Calculated properties

NbW2Se2S4 (R3m) by r2SCAN+rVV10 -> bulk elastic modulus 56 GPa
tetragonal Pt4Cd3Al (I4/mmm) by GGA-PBEsol -> bulk elastic modulus 177 GPa
Y2PtZn (P21/m) by r²SCAN -> bulk elastic modulus 82 GPa
rhombohedral YCuF6 (R-3) by r²SCAN -> bulk elastic modulus 21 GPa
monoclinic LaCu6 by r²SCAN -> bulk elastic modulus 105 GPa
cubic TiVMoAl (F-43m) by r²SCAN -> bulk elastic modulus 156 GPa
monoclinic Sc2IrNi2Pt (C2/m) by GGA-PBEsol -> bulk elastic modulus 191 GPa
monoclinic Ba2N2F (C2/c) by GGA-PBEsol -> bulk elastic modulus 44 GPa
triclinic Sc5S7 (P-1) by r²SCAN -> bulk elastic modulus 70 GPa
AlB2-type yttrium diboride (P6/mmm) by r²SCAN -> bulk elastic modulus 167 GPa
hexagonal Ti2Sn (P63/mmc) by GGA-PBEsol -> bulk elastic modulus 125 GPa
α-BiB3O6 (C2) by optB88-vdW, Reuss's bound, as under hydrostatic pressure -> bulk elastic modulus 23 GPa; vs experiment: bulk modulus = 38 GPa (high-pressure powder XRD)
blossite (copper(II) pyrovanadate) by r2SCAN+U -> bulk elastic modulus 80 GPa; vs experiment: Cu2V2O7 (phase not stated): bulk modulus = 64 GPa
scheelite-type yttrium arsenate by r²SCAN -> bulk elastic modulus 159 GPa; vs experiment: bulk modulus = 149 GPa (powder, 295 K, synchrotron XRD in a diamond-anvil cell)
cubic CaCu3V4O12 (Im-3) by r²SCAN -> bulk elastic modulus 237 GPa
BaCaAu2As2 (P-3m1) by r²SCAN -> bulk elastic modulus 64 GPa
double perovskite Sr2ScTaO6 (P21/c) by r²SCAN -> bulk elastic modulus 165 GPa
9R-barium metasilicate by r²SCAN -> bulk elastic modulus 149 GPa
monoclinic C6H4CuN6O4 (C2/m) by r2SCAN+rVV10 -> bulk elastic modulus 22 GPa
orthorhombic bismuth selenochloride (BiSeCl) (Pnma) by r2SCAN+rVV10 -> bulk elastic modulus 27 GPa
YSc4N4 (I4/m) by GGA-PBEsol -> bulk elastic modulus 162 GPa
cubic NaBaRhH6 (F-43m) by r²SCAN -> bulk elastic modulus 35 GPa
trigonal ordered Hf0.5Zr1.5SnN (P3m1) by GGA-PBEsol -> bulk elastic modulus 154 GPa
β-titanium tribromide by r2SCAN+U+rVV10 -> bulk elastic modulus 15 GPa
tetragonal SrMgAg (P4/nmm) by PET-OMAD-S (machine-learned potential) -> bulk elastic modulus 30 GPa
orthorhombic HoMnSi (Pnma) by r²SCAN -> bulk elastic modulus 87 GPa
CaCe3S4 (Cmmm) by PET-OMat-S (machine-learned potential) -> bulk elastic modulus 67 GPa
Be3ZnSeTe3 (Pm) by MACE-MPA-0 (machine-learned potential) -> bulk elastic modulus 63 GPa
ErMo6Se8 (R-3) by r²SCAN -> bulk elastic modulus 82 GPa
trigonal SrCa2O3 (P-3m1) by DFT-LDA -> bulk elastic modulus 119 GPa
orthorhombic YMg3Ga2 (Immm) by r²SCAN -> bulk elastic modulus 54 GPa
trigonal CdSnTeO6 (P312) by SevenNet-l3i5 (machine-learned potential) -> bulk elastic modulus 103 GPa